Compound & Symmetry & System & observed & Theory & Remark & Result \\
\hline
a-La$_2$Si$_2$O$_7$ on a 4H-SiC substrate & - & - & - & r2SCAN with hybrid band edges & a learned potential made the glass & valence band offset E$_v$(4H-SiC) − E$_v$(La$_2$Si$_2$O$_7$) 1.873 eV \\
ThOs4As12 & Im-3 & - & - & r2SCAN & - & mean phonon frequency ⟨ω⟩ for Th atoms 57 cm⁻¹; mean phonon frequency ⟨ω⟩ for Os atoms 161 cm⁻¹; mean phonon frequency ⟨ω⟩ for As atoms 205 cm⁻¹ \\
tetragonal ZnCrAsO$_6$ & P4$_2$nm & - & - & r2SCAN+U & - & N$_V$ (300 K) 2.4e+19 per cm³; energy separation to the next valence band of the same spin 0.41 eV; energy separation between the spin-up and spin-down valence-band maxima 0.31 eV \\
orthorhombic Sr$_2$Ca$_3$Si$_5$ & Cmcm & (1 3 0) face & - & r2SCAN & - & γ$_{surf}$ 0.62 J m⁻² \\
orthorhombic Cs$_4$Au$_2$BiSb & Amm2 & - & - & r2SCAN+rVV10 & - & distance to the convex hull 0.0 meV per atom; cohesive energy of the solid 2.59 eV atom⁻¹; D$_{calc}$ 6.28 g/cm³; heat of formation with spin-orbit effects included -0.563 eV atom⁻¹ \\
trigonal In$_5$Ga$_3$As$_8$ & P3m1 & Cd on the Ga site (CdGa), site fraction 1/6 & - & r2SCAN & - & lattice parameter a 8.393 Å; lattice parameter c 6.950 Å; doped-site bond distance d$_{avg}$, averaged over the 4 nearest neighbours 2.618 Å; volume change per atom 1.089 % \\
monoclinic Pb$_3$Hg$_2$Sn$_3$S$_8$ & Cm & - & - & r2SCAN & - & computed smallest direct gap 0.469 eV \\
monoclinic Th(SO$_4$)(TeO$_3$) & P2$_1$/c & - & - & r2SCAN+rVV10 shifted to the HSE06 gap & - & long-wavelength index of refraction 1.89; high-frequency dielectric constant ε$_∞$ 3.58; refractive index at 589 nm 1.92; Δn (long-wavelength limit) 0.094; birefringence (λ = 589 nm) 0.102; V-number 43 \\
amorphous As44Se56 & - & - & - & r2SCAN+rVV10 & a learned potential made the glass; this method failed its lab check; its conductivities tend to be low & harmonic (Allen-Feldman) thermal conductivity at 100 K 0.137 W/(m·K); harmonic (Allen-Feldman) thermal conductivity at 150 K 0.147 W/(m·K); harmonic (Allen-Feldman) thermal conductivity at 200 K 0.151 W/(m·K); harmonic (Allen-Feldman) thermal conductivity at 250 K 0.153 W/(m·K); harmonic (Allen-Feldman) thermal conductivity at 400 K 0.156 W/(m·K); harmonic (Allen-Feldman) thermal conductivity at 500 K 0.156 W/(m·K) \\
cubic GaAl$_3$P$_4$ & P$\bar{4}$3m & native Al interstitial (Al$_{i}$) & - & HSE06 & further charges may be stable & ZPL position for electron capture by a center of charge +3 1.23 eV; relaxation energy for electron capture in charge state +3 0.08 eV; free-to-bound emission peak (radiative electron capture, initial q = +3) 1.16 eV; FWHM at 300 K of the luminescence from electron capture by a centre of charge +3 0.15 eV \\
TiRu$_2$Ni$_3$Al$_4$ & - & (110)-oriented slab, thickness ≈ 8 Å, Ag substituted for the outermost Al & - & HSE12s & - & density of states within about 0.2 eV of the Fermi energy 0.415 states/eV per atom \\
trigonal antimony sulfoiodide & P$\bar{3}$m1 & - & SbSI (Pnma): density 5.33 g/cm³ (308 K, X-ray) & r2SCAN+D4 & - & D$_{calc}$ 4.98 g/cm³; ΔE vs. competing phases 91 meV per atom \\
orthorhombic CaZn$_3$ & Cmcm & - & - & r2SCAN & - & V$_{zz}$(Ca) 1.37 ×10²¹ V/m²; EFG asymmetry parameter η at the Ca site 0.61; modulus of the calcium nuclear quadrupole coupling e²Qq/h 1.35 MHz; max. NQR freq. (Ca) 0.278 MHz \\
orthorhombic SbNS$_2$Cl$_6$ & Immm & - & a = 7.07, b = 7.976, c = 9.299 Å (diffraction, on the paper's own axes) & HSE06+D3 & - & lattice parameter a 7.162 Å; unit cell dimension b 8.041 Å; lattice parameter c 9.489 Å; D$_{calc}$ 2.507 g/cm³; average nearest-neighbour interatomic distance 2.106 Å; minimum first-shell distance around S 1.475 Å \\
tetragonal Fr$_3$MgH$_5$ & I4/mcm & - & - & r2SCAN+rVV10 & - & H 1s orbital occupancy per atom 1.6; barycentre of the filled part of the H 1s band referenced to the valence band edge E$_v$ -1.94 eV \\
MgSbSe2I & C2/m & +0.8% uniaxial strain along [100] & - & PBEsol & - & lowest q = 0 optical phonon frequency ν$_{opt}$ (minus sign if imaginary) 40.53 cm⁻¹; mean clamped-ion dielectric constant 9.754; long-wavelength index of refraction (isotropic average) 3.123 \\